Computed values

When C2/c SrAl4O7(001) on Fm-3m PbPo(110) is calculated with r²SCAN+rVV10, the shortest distance across is 2.29 Å.
We ran r²SCAN on the (1 0 0) ordered Mg₀.₈Cd₀.₂S surface (space group I4̄m2, no. 119) (Mg₄CdS₅-terminated, with Mg₄CdS₅ beneath) and found that its surface energy is 0.6 J/m2.
We ran r²SCAN and HSE06 on Ba₂CaCu₂HgO₆ (Hg1212) and found that its electronic permittivity is 4.37, its ionic permittivity is 6.85, its refractive index is 2.09, its birefringence is 0.042, its reflectance below the gap is 0.124 and its electronic polarisability is 24.2 Å³ per formula unit.
When Al incorporated on the Si sublattice (AlSi) in Ag₂HgSiS₄ (space group Pmn2₁, no. 31) is calculated with HSE06, the transition level above valence band (+1/0) is 0.07 eV, the transition level below conduction band (+1/0) is 1.58 eV, the transition level above valence band (0/-1) is 0.07 eV and the transition level below conduction band (0/-1) is 1.58 eV.
We ran r²SCAN on Sc₄Ta₂Ge₃C₃ (space group C2/c, no. 15) and found that its nearest neighbours (Ta–C) is 2.13 Å, its nearest neighbours (Sc–C) is 2.31 Å and its nearest neighbours (Ge–Ge) is 2.77 Å.
We ran r²SCAN on CuAg₂Zn (space group Imm2, no. 44) and found that its plasma frequency is 7.94 eV, its rms Fermi velocity is 11.7 ×10⁵ m/s, its resistivity times mean free path is 9.58 ×10⁻¹⁶ Ω m², its lowest plasma frequency is 7.53 eV, its highest plasma frequency is 8.46 eV and its resistivity times mean free path along best axis is 8.38 ×10⁻¹⁶ Ω m².
We ran r²SCAN on marcasite LiO2 (space group Pnnm) (remark: may be too low, without LO-TO splitting) and found that its highest phonon frequency is 1247 cm-1.
We ran r²SCAN+rVV10 on Ca₄Bi₆O₁₃ (space group Amm2, no. 38) and found that its frequency of ²⁰⁹Bi's highest NQR line is 131.6 MHz.
We ran HSE06 on a random alloy of Sc0.2In1.8Ge2O7 (space group C2/m) and found that its calculated band gap is 4.0 eV.
We ran HSE06 on Pb₂CdBeSe₄ (space group P3m1, no. 156) and found that its density is 5.916 g/cm³, its mean distance to the nearest neighbour is 2.608 Å, its lattice constant a is 4.133 Å, its lattice constant c is 16.16 Å and its mean distance from the Be site to its 4 nearest neighbours is 2.411 Å.
When Rb₂Tl₃OsO₆ (space group C2/m, no. 12) is calculated with r²SCAN, the states at Fermi level with spin-orbit coupling is 0.21 per eV per atom.
We ran HSE06 on stannite Cu₂CdGeSe₄ (space group I4̄2m, no. 121) and found that its calculated least direct gap is 0.85 eV, its calculated band gap with spin-orbit coupling is 0.78 eV and its calculated least direct gap with spin-orbit coupling is 0.78 eV. Experimentally, it has a band gap of 1.2 eV (tetragonal stannite, single crystal, 300 K, optical absorption) and a band gap of 1.29 eV (stannite, 300 K, indirect).
We ran r²SCAN on VNbWC₃ (space group I4mm, no. 107) (+0.5% uniaxial strain along [100]) and found that its lattice constant c is 13.05 Å, its density is 9.749 g/cm³, its mean distance to the nearest neighbour is 2.099 Å, its shortest distance from Nb to its first shell of neighbours is 2.102 Å, its longest distance from Nb to its first shell of neighbours is 2.309 Å and its mean transverse strain is -0.136 %.
When the (1 1 0) α-CoSO₄ surface (O-terminated, with S and 2 O beneath) is calculated with r²SCAN+U, the filled surface states above valence top is 0.77 eV and the tensile surface stress averaged over directions is 0.5 N/m.
When LiSc₃Ru₂ (space group P4/mmm, no. 123) is calculated with r²SCAN, the nearest neighbours (Sc–Ru) is 2.69 Å and the nearest neighbours (Li–Li) is 3.22 Å.
When open-framework Si (Si24) (+1.6% uniaxial strain along [010]) is calculated with r²SCAN, the volume is 22 Å³/atom. Experiment gives unstrained Si (Fd-3m) a volume of 20.02 Å³/atom (298 K, diffraction).
We ran r²SCAN on Na5PbO5 (space group C2/m) and found that its Curie temperature is 116 K, its mean field temperature is 236 K, its Curie Weiss temperature is 235 K and its magnon bandwidth is 678 meV.
We ran r²SCAN+rVV10 shifted to the HSE06 gap on NaFeS₂ (space group C2/m, no. 12) and found that its calculated onset above band gap is 0.18 eV, its onset of direct absorption at 10 per μm is 2.94 eV, its direct absorption at 589 nm is 0.00 per μm and its efficiency of an ideal solar cell 0.5 μm thick by direct absorption is 8.6 %.
We ran r²SCAN on ordered Si₀.₅Sn₀.₅ (space group P6₃mc, no. 186) (-2% biaxial strain in the (0001) plane) and found that its calculated smallest direct gap is 0.977 eV.
We ran r²SCAN on Ti₂V₂Ru (space group I4/mmm, no. 139) and found that its interband ε2 (0.5 eV) is 79, its interband ε2 (0.75 eV) is 44, its interband ε2 (1 eV) is 34, its interband ε2 (1.25 eV) is 24, its interband ε2 (1.5 eV) is 23 and its interband ε2 (2 eV) is 29.
We ran GGA-PBEsol on Mg2AuNi (space group P4/mmm) and found that its volume is 15 Å³/atom.
We ran r²SCAN on SrBe₂P₂ (space group P3̄m1, no. 164) (remark: without LO-TO splitting) and found that its highest zone-center phonon frequency is 528 cm-1.
When Na₂UF₈ (space group I4/mmm, no. 139) is calculated with r²SCAN, the electron density of states mass is 37 m_e, the effective density of conduction states at 300 K is 5.7e+21 per cm³, the distance to the next conduction band is 0.00 eV, the hole mass is 5.3 m_e, the hole density of states mass is 5.1 m_e and the effective density of valence states at 300 K is 2.9e+20 per cm³.
We ran r²SCAN on Ba₂Mg₁₂Au₇ (space group P6̄, no. 174) and found that its states at the Fermi level per eV per atom of its element (Ba 5d) is 1.00 and its states at the Fermi level per eV per atom of its element (Au 5d) is 0.046.